## CdS (P63mc)
PET-OMAD-S (machine-learned potential) results
second-order elastic constant C44: 14.21 GPa
νH: 0.375
polycrystalline longitudinal elastic wave velocity vl: 4.117 km s⁻¹
polycrystalline shear wave velocity: 1.839 km s⁻¹
Debye temperature from elastic constants: 212.0 K
experiment: CdS (hexagonal, P63mc): Poisson's ratio 0.38 (polycrystal, 293 K); CdS (hexagonal, point group 6mm, P63mc): longitudinal speed of sound 4500 m/s (single crystal, extensional mode), transverse speed of sound 1.8 km/s (single crystal, shear mode); CdS (wurtzite, P63mc): Debye temperature 219 K (0 K)

## γ-AlTi (P4/mmm), at 4 GPa
PET-OMAD-S (machine-learned potential) results
second-order elastic constant C44: 121.9 GPa
νH: 0.271
polycrystalline longitudinal elastic wave velocity vl: 7.253 km s⁻¹
polycrystalline shear wave velocity: 4.066 km s⁻¹
Debye temperature from elastic constants: 543.4 K
experiment: AlTi (γ, P4/mmm) at ambient pressure: Poisson's ratio 0.238

## ZrGeC2 (P3m1)
PET-OMAD-S (machine-learned potential) results
second-order elastic constant C44: 28.68 GPa
νH: 0.352
polycrystalline longitudinal elastic wave velocity vl: 6.209 km s⁻¹
polycrystalline shear wave velocity: 2.970 km s⁻¹
Debye temperature from elastic constants: 411.2 K

## TlCu2Se2 (thallium copper selenide) (I4/mmm)
PET-OMAD-S (machine-learned potential) results
second-order elastic constant C44: 17.27 GPa
νH: 0.326
polycrystalline longitudinal elastic wave velocity vl: 2.890 km s⁻¹
polycrystalline shear wave velocity: 1.468 km s⁻¹
Debye temperature from elastic constants: 180.1 K

## ordered AlP0.5As0.5 (R3m)
PET-OMAD-S (machine-learned potential) results
second-order elastic constant C44: 33.96 GPa
νH: 0.282
Vickers hardness predicted by an empirical model: 5.844 GPa
polycrystalline longitudinal elastic wave velocity vl: 6.442 km s⁻¹
polycrystalline shear wave velocity: 3.552 km s⁻¹
Debye temperature from elastic constants: 422.9 K

## AgAl3 (Pm-3m)
DFT (PBEsol) results
second-order elastic constant C44: 14.42 GPa
νH: 0.382
polycrystalline longitudinal elastic wave velocity vl: 5.069 km s⁻¹
polycrystalline shear wave velocity: 2.213 km s⁻¹
Debye temperature from elastic constants: 292.8 K

## pyrite-type RuS2
DFT (PBEsol) results
second-order elastic constant C44: 104.3 GPa
νH: 0.226
polycrystalline longitudinal elastic wave velocity vl: 7.693 km s⁻¹
polycrystalline shear wave velocity: 4.579 km s⁻¹
Debye temperature from elastic constants: 619.2 K

## ZrRuCoSi2 (zirconium ruthenium cobalt silicide) (I-4m2)
SevenNet-0 (machine-learned potential) results
second-order elastic constant C44: 46.42 GPa
νH: 0.374
polycrystalline longitudinal elastic wave velocity vl: 5.933 km s⁻¹
polycrystalline shear wave velocity: 2.661 km s⁻¹
Debye temperature from elastic constants: 364.9 K

## L12 Co3Ta (Pm-3m)
DFT (PBEsol) results
second-order elastic constant C44: 189.2 GPa
νH: 0.269
polycrystalline longitudinal elastic wave velocity vl: 6.061 km s⁻¹
polycrystalline shear wave velocity: 3.409 km s⁻¹
Debye temperature from elastic constants: 499.6 K

## ScCu2In (Fm-3m), on the lattice of TiCu2In
DFT (PBEsol) results
second-order elastic constant C44: 102.3 GPa
νH: 0.314
polycrystalline longitudinal elastic wave velocity vl: 5.443 km s⁻¹
polycrystalline shear wave velocity: 2.837 km s⁻¹
Debye temperature from elastic constants: 386.2 K

## Ta (Im-3m)
DFT (PBEsol) results
second-order elastic constant C44: 78.98 GPa
free-carrier plasma energy averaged over all directions: 9.101 eV
mean ρ0 × λ over crystal directions: 4.130 10⁻¹⁶ Ω m²
νH: 0.346
polycrystalline longitudinal elastic wave velocity vl: 4.225 km s⁻¹
polycrystalline shear wave velocity: 2.047 km s⁻¹
experiment: C44 82.5 GPa (at 25 °C, by ultrasonic pulse superposition, on a single crystal), plasma energy 7.2 eV (295 K, Drude fit), Poisson's ratio 0.35 (annealed), longitudinal speed of sound 4.16 km/s (polycrystal), transverse speed of sound 2036 m/s (293 K)

## TaVC2 (tantalum vanadium carbide) (R3m)
PET-OMat-S (machine-learned potential) results
second-order elastic constant C44: 49.88 GPa
νH: 0.376
polycrystalline longitudinal elastic wave velocity vl: 5.721 km s⁻¹
polycrystalline shear wave velocity: 2.552 km s⁻¹
Debye temperature from elastic constants: 366.0 K